Calculated properties

compound & symmetry & system & method & remark & mean atomic volume [Å³ per atom] & expt. \\
\hline
NaFeO₂ & P2₁3 & - & HSE06 hybrid DFT & - & 14.7 & NaFeO2 (Pna21): volume 13.60 Å³/atom (diffraction) \\
Rb₂ThI₄Cl₂ & C2/m & - & r²SCAN+rVV10 & - & 40.2 & - \\
In4GaSn4 & P2/m & - & r2SCAN meta-GGA & - & 26.1 & - \\
Sr₄NiPtCu₂P₄ & Imm2 & under biaxial strain of -1% in the (001) plane & DFT (PBEsol) & - & 19.9 & - \\
BaSrO₂ & P6̄m2 & superlattice with a 3 + 3 repeat & HSE06 hybrid DFT & - & 18.6 & - \\
AuAg₈ & I4/mmm & under biaxial strain of +1.5% in the (001) plane & DFT (PBEsol) & - & 16.8 & - \\
SrCa₅Cd₃ & P6₃/mcm & - & r2SCAN meta-GGA & - & 33.1 & - \\
NiCuPb₂ & P3̄m1 & - & DFT-LDA & - & 18.3 & - \\
SrHfPt & P4/nmm & - & r2SCAN meta-GGA & - & 27.1 & - \\
rock-salt GeSe & Fm3̄m & - & r2SCAN meta-GGA & - & 22.2 & GeSe (Pnma): volume 22.91 Å³/atom (diffraction) \\
Pb₂HgSnTe₄ & P2/m & - & SevenNet-l3i5 (machine-learned potential) & - & 33.2 & - \\
anti-rutile Ti₂N & - & under biaxial strain of -1% in the (110) plane & HSE06 hybrid DFT & - & 11.9 & unstrained Ti2N (P42/mnm): volume 12.37 Å³/atom (diffraction) \\
GaMoO₄F & P4/nmm & external pressure of 8 GPa & DFT (PBEsol) & - & 12.2 & - \\
LuBiO₄ & C2/c & - & r2SCAN meta-GGA & - & 12.7 & - \\
gamma′-TiCo₃ & - & - & r2SCAN meta-GGA & doubtful & 11.5 & volume 11.38 Å³/atom (diffraction) \\
ZrZnInGa & Pmmm & - & r2SCAN meta-GGA & - & 18.3 & - \\
LiPd₃Ga & Cmcm & - & r2SCAN meta-GGA & - & 13.8 & - \\
In₃AlN₂As₂ & Cm & - & DFT (PBEsol) & - & 19.5 & - \\
Ca₂PdCu₃Ge₄ & P4̄m2 & - & r2SCAN meta-GGA & - & 17.6 & - \\
Ba2FeLi & R3m & - & r2SCAN meta-GGA & not the ground state & 41.2 & - \\
MgZn2Ge3As6 & C2 & - & r²SCAN+SOC & - & 23.2 & - \\
LiNb2O5 & Cmcm & - & r²SCANh & - & 12.5 & - \\
C₈H₅BrO₃ & P2₁/c & - & r²SCAN+rVV10 & - & 10.6 & - \\
Rb₂Ac₂NpS₆ & C2/m & - & r²SCAN+rVV10 & - & 33.5 & - \\
Ta₃InB₂ & P6₃/mmc & - & r2SCAN meta-GGA & - & 15.0 & - \\
Pd5Au & P4/mmm & - & DFT-LDA & - & 14.6 & - \\
HfFe3Co8Ga4 & R-3m & - & r2SCAN meta-GGA & - & 11.9 & - \\
CaPb₃Ge₂O₈ & C2 & - & r2SCAN meta-GGA & - & 15.3 & - \\
Ta2AuZn & Cmm2 & - & r2SCAN meta-GGA & - & 16.8 & - \\
Mg2GeSe4 & Pnma & - & DFT-LDA & - & 22.9 & - \\
GaP & P4₂/mnm & - & r²SCAN+D3(BJ)-ATM & - & 21.1 & GaP (F-43m): volume 20.24 Å³/atom (diffraction) \\
Cu₄GaSn & P6̄m2 & - & r2SCAN meta-GGA & - & 14.2 & - \\